According to HSE06, AgAlGeO4 (#82) has a calculated min. direct gap of 3.92 eV and a calculated fundamental gap including spin–orbit effects of 3.39 eV.
According to HSE06, Li2BaSe2 (I4/mmm) has a calculated min. direct gap of 2.59 eV and a calculated fundamental gap including spin–orbit effects of 2.53 eV.
At the HSE06 level, Ba3Hf2MnO9 (#164) shows a calculated min. direct gap of 3.59 eV and a calculated fundamental gap including spin–orbit effects of 3.55 eV.
According to GW (G0W0@r2SCAN), AlTaO4 (C2/m) has a calculated min. direct gap of 7.05 eV, a renormalisation factor Z at the valence-band maximum of 0.78, a renormalisation factor Z at the conduction-band minimum of 0.82, a calculated fundamental gap including spin–orbit effects of 6.73 eV and a calculated lowest direct bandgap including spin-orbit interaction of 7.03 eV.
According to HSE06, beta-gallium selenide has a calculated min. direct gap of 1.67 eV and a calculated fundamental gap including spin–orbit effects of 1.65 eV. Experimentally, it has a smallest direct gap of 1.97 eV (powder, diffuse reflectance) and a band gap of 1.98 eV (295 K, optical absorption).
At the HSE06 level, AlLaN2 (#14) shows a calculated min. direct gap of 3.75 eV and a ρ of 5.50 g/cm^3.
According to HSE06, Cu2O10P2U (#12) has a calculated min. direct gap of 4.17 eV and a calculated fundamental gap including spin–orbit effects of 3.95 eV.
At the GW (G0W0@r2SCAN) level, Ca5N6Si2 (#15) shows a calculated min. direct gap of 3.97 eV, a renormalisation factor Z at the valence-band maximum of 0.77 and a renormalisation factor Z at the conduction-band minimum of 0.81.
At the HSE06 level, Fr2NaSb (P63/mmc) shows a calculated min. direct gap of 0.73 eV, a calculated fundamental gap including spin–orbit effects of 0.53 eV and a calculated lowest direct bandgap including spin-orbit interaction of 0.53 eV.
At the HSE06 level, Cd2Cs2HgSTe3 (#5) shows a calculated min. direct gap of 2.22 eV and a calculated fundamental gap including spin–orbit effects of 2.01 eV.
At the HSE06 level, Fe3O3S2Sr2 (#55) shows a calculated min. direct gap of 3.12 eV.
According to HSE06, MgP2Sn (#55) has a calculated min. direct gap of 1.40 eV and a calculated fundamental gap including spin–orbit effects of 1.39 eV.
According to r2SCAN, Gd4O7S3Si2 (#141) has a calculated min. direct gap of 2.48 eV.
At the HSE06 level, O8P2Rb2Zr (#147) shows a calculated min. direct gap of 6.41 eV and a calculated fundamental gap including spin–orbit effects of 6.36 eV.
According to HSE06, Sr4CuRh2O9 (C2) has a calculated min. direct gap of 1.03 eV.
According to HSE06, KO5VZr (#15) has a calculated min. direct gap of 4.00 eV and a calculated fundamental gap including spin–orbit effects of 4.00 eV.
At the HSE06 level, Zn2NiF6 (C2/m) shows a calculated min. direct gap of 5.95 eV.
At the r2SCAN+U level, AgFeHfNiO5 (#31) shows a calculated min. direct gap of 1.86 eV.
According to HSE06, Fe3O6PoSr2 (#121) has a calculated min. direct gap of 2.21 eV and a calculated fundamental gap including spin–orbit effects of 1.43 eV.
According to HSE06, fergusonite lutetium tantalate (#15) has a calculated min. direct gap of 5.91 eV, a ρ of 9.78 g/cm^3 and an E_compound − E_competing phases of 8 meV atom⁻¹. As measured, LuTaO4 (phase not stated) has a density of 9.75 g/cm³.
According to HSE06, AuNbRb2S4 (#70) has a calculated min. direct gap of 2.57 eV, a calculated fundamental gap including spin–orbit effects of 2.34 eV and a calculated lowest direct bandgap including spin-orbit interaction of 2.55 eV.
At the r2SCAN+U level, Li4Nb2Ni3O16Pb3 (#12) shows a calculated min. direct gap of 1.71 eV.
According to r2SCAN, AuCdCsS2 (#67) has a calculated min. direct gap of 2.88 eV.
According to HSE06, Cm(BF4)3 (#176) has a calculated min. direct gap of 8.62 eV and a calculated fundamental gap including spin–orbit effects of 6.88 eV.